Computed values

When stannite Cu2CdSnSe4 (I-42m) is calculated with HSEsol, the energy of formation is -0.49 eV/atom.

We ran r2SCAN+SOC on orthorhombic WMoRuPt (Pmmm) and found that its energy of formation is -0.17 eV/atom.

We ran DFT-r2SCAN on KBa2ReO6 (Fm-3m) and found that its energy of formation is -2.40 eV/atom.

When tetragonal SrFeAgP (P4/nmm) is calculated with DFT-r2SCAN, the energy of formation is -0.56 eV/atom.

When sillimanite (Al2SiO5) (Pnma) is calculated with SCAN, the energy of formation is -3.24 eV/atom. Experiment gives it a formation enthalpy of -2586.1 kJ/mol (sillimanite, 298 K, assessed for consistency with phase equilibria).

When MnPS3 (C2/m) is calculated with DFT-HSE06, the energy of formation is -0.70 eV/atom.

We ran MS2 on rhombohedral BaCu2Al (R-3m) and found that its energy of formation is -0.17 eV/atom.

We ran DFT-PBEsol on hexagonal URhGa (P-62m) and found that its energy of formation is -0.46 eV/atom.

We ran DFT-r2SCAN on trigonal TaWNb2S8 (P3m1) (remark: doubtful: it includes the strain energy of another functional's geometry) and found that its energy of formation is -1.13 eV/atom.

When tetragonal Mn7Ga3Al2 (P4/mmm) is calculated with DFT-r2SCAN, the energy of formation is -0.23 eV/atom.

When Ag2Ta2Se5 (P21/m) is calculated with r2SCAN+rVV10, the energy of formation is -0.58 eV/atom.

We ran DFT-r2SCAN on Rb2GeSi3O9 (P63/m) and found that its energy of formation is -2.65 eV/atom.

We ran DFT-r2SCAN on SrHoNiH5 (P21/c) and found that its energy of formation is -0.61 eV/atom.

When triclinic ordered AgSn1.5Ge0.5As3 (P1) is calculated with DFT-HSE06, the energy of formation is -0.03 eV/atom.

We ran DFT-r2SCAN on tetragonal SrAgBiF6 (P42nm) and found that its energy of formation is -2.74 eV/atom.

We ran DFT-r2SCAN on hexagonal Laves phase MgCo2 and found that its energy of formation is 0.02 eV/atom.

We ran DFT-r2SCAN on OsB2 (P63/mmc) and found that its energy of formation is -0.22 eV/atom.

When monoclinic Tl2CeAs2O6 (C2/m) is calculated with r2SCAN+rVV10, the energy of formation is -1.83 eV/atom.

When CsAgAl2Br8 (P-3) is calculated with r2SCAN+rVV10, the energy of formation is -1.32 eV/atom.

We ran optB88-vdW on α-Ta2C and found that its energy of formation is -0.62 eV/atom. Measurements on it find a formation enthalpy of -197.5 kJ/mol (298 K).

When BaWO4 (Cmcm) is calculated with DFT-r2SCAN, the energy of formation is -2.77 eV/atom. Measurements on BaWO4 (I41/a) find a formation enthalpy of -402 kcal/mol (298 K).

When hexagonal IrGe (P63/mmc) is calculated with DFT-PBEsol, the energy of formation is -0.27 eV/atom. Experiment gives IrGe (Pnma) a formation enthalpy of -66.2 kJ/mol, or -0.343 eV per atom (by direct synthesis calorimetry).

When hexagonal Pd2Ge (P-62m) is calculated with r2SCANh, the energy of formation is -0.59 eV/atom.

We ran r2SCAN+D3(BJ) on monoclinic SnHf2S2Se4 (C2) and found that its energy of formation is -1.22 eV/atom.